Simulation summary

[r2SCAN meta-GGA] triclinic Al2CrS4 [P-1, #2]: bulk modulus = 71 GPa
[r2SCAN meta-GGA] monoclinic Fe2Ni8Ir [C2/m, #12]: bulk modulus = 221 GPa
[r2SCAN meta-GGA] Mn9Ag2Al5 [P4/mmm]: bulk modulus = 70 GPa
[r2SCAN+U] tetragonal CaLaMo2O8 [I-4, #82]: bulk modulus = 98 GPa
[r2SCAN meta-GGA] orthorhombic HfGe [Cmcm, #63]: bulk modulus = 136 GPa
[DFT (PBEsol)] monoclinic CaCdBi2S4Br2 [C2/m, #12]: bulk modulus = 39 GPa
[r2SCAN+rVV10] orthorhombic Ca2LaIr [Pnma, #62]: bulk modulus = 35 GPa
[r2SCAN meta-GGA] PdCu4Si [C2/m]: bulk modulus = 169 GPa
[MACE-MPA-0 (machine-learned potential)] monoclinic NiCu6 [C2/m, #12]: bulk modulus = 138 GPa
[r2SCAN meta-GGA] triclinic BaAsF5 [P-1, #2]: bulk modulus = 33 GPa
[r2SCAN meta-GGA] Sc3TeSe [P21/m]: bulk modulus = 71 GPa
[r2SCAN meta-GGA] hexagonal Nb2CuAl3 [P6_3/mmc, #194]: bulk modulus = 162 GPa
[r2SCAN meta-GGA] orthorhombic Mg5ZrZn6 [Cmmm, #65]: bulk modulus = 66 GPa
[r2SCAN meta-GGA] trigonal LuScTe2 [P-3m1, #164]: bulk modulus = 66 GPa
[r2SCAN meta-GGA] rhombohedral Pt3GaB [R32, #155]: bulk modulus = 187 GPa
[r2SCAN+D3(BJ)] rhombohedral SiAs [R3m, #160]: bulk modulus = 39 GPa
[r2SCAN meta-GGA] half-Heusler NbCoSb: bulk modulus = 168 GPa
[Stillinger-Weber (force field)] monoclinic Hg3STeSe [Cc, #9]: bulk modulus = 52 GPa
[r2SCAN meta-GGA] SrCu4P3 [P4/mmm]: bulk modulus = 105 GPa
[r2SCAN+U] triclinic CaCo3V4O12 [P1, #1]: bulk modulus = 211 GPa
[PET-MAD-S 1.6 (machine-learned potential)] monoclinic Cd2Zn2SeTe3 [Cm, #8]: bulk modulus = 44 GPa
[PET-OMat-S (machine-learned potential)] orthorhombic ordered Mn2In0.5Al0.5 [Cmmm, #65]: bulk modulus = 146 GPa
[r2SCAN+U] tetragonal YCrO4 [I4_122, #98]: bulk modulus = 138 GPa [experiment: YCrO4 (zircon, I41/amd): bulk modulus = 136 GPa (powder, 300 K, high-pressure XRD)]
[r2SCAN meta-GGA] MgPd4Ga3 [R-3m]: bulk modulus = 140 GPa